Calculated properties

Task: estimate the r²SCAN result for W₂Os₄GaSb (space group P4/mmm).
Answer: atomic volume 15.2 Å3/atom

Q: What does r²SCAN give for LiCaN (space group P6̄2m)?
A: The atomic volume is 12.2 Å3/atom.

Task: estimate the GFN1-xTB (tight binding) result for zincblende aluminum arsenide (space group F4̄3m) (+0.75% uniaxial strain along [111]).
Answer: atomic volume 21.8 Å3/atom
In the lab, unstrained AlAs (F-43m) shows a volume of 22.67 Å³/atom (diffraction).

Task: estimate the r2SCAN+rVV10 result for Na₃Y₄Ir₂I₆ (space group Pm).
Answer: atomic volume 30.6 Å3/atom

Task: estimate the r2SCAN+rVV10 result for Ba₂SrTe₄ (space group C2/m).
Answer: atomic volume 41.5 Å3/atom

Q: What does r²SCAN give for EuPtBi (space group P63/mmc)?
A: The atomic volume is 26.5 Å3/atom.

Q: What does r²SCAN give for LaZnSbO (space group P4/nmm)?
A: The atomic volume is 21.5 Å3/atom.

Task: estimate the PET-OMAD-S (machine-learned potential) result for ordered Na₀.₅Li₂.₅Sb (space group P3m1).
Answer: atomic volume 20.8 Å3/atom

Q: What does PBE give for double perovskite strontium aluminum tantalate (space group Fm3̄m) (no spin)?
A: The atomic volume is 12.1 Å3/atom.

Task: estimate the r2SCAN+rVV10 result for Na₄Pt₂Be (space group I4/mmm).
Answer: atomic volume 22.1 Å3/atom

Q: What does vdW-DF-cx give for PtTe (space group R3̄m)?
A: The atomic volume is 23.9 Å3/atom.
Measurements on PtTe (R-3m) find a volume of 22.65 Å³/atom (diffraction).

Task: estimate the r²SCAN result for K₄Au₂O (space group I4/mmm).
Answer: atomic volume 32.0 Å3/atom

Task: estimate the r²SCAN result for Sc₂MnAl₃ (space group R3̄m).
Answer: atomic volume 17.7 Å3/atom

Q: What does PBEsol give for CdIn₃Sb₄ (space group P4̄3m)?
A: The atomic volume is 34.1 Å3/atom.

Task: estimate the r2SCAN+rVV10 result for TlGeI₂Cl (space group Cmc2₁).
Answer: atomic volume 33.8 Å3/atom

Task: estimate the PBE result for LuNiBC (space group P4/nmm).
Answer: atomic volume 11.5 Å3/atom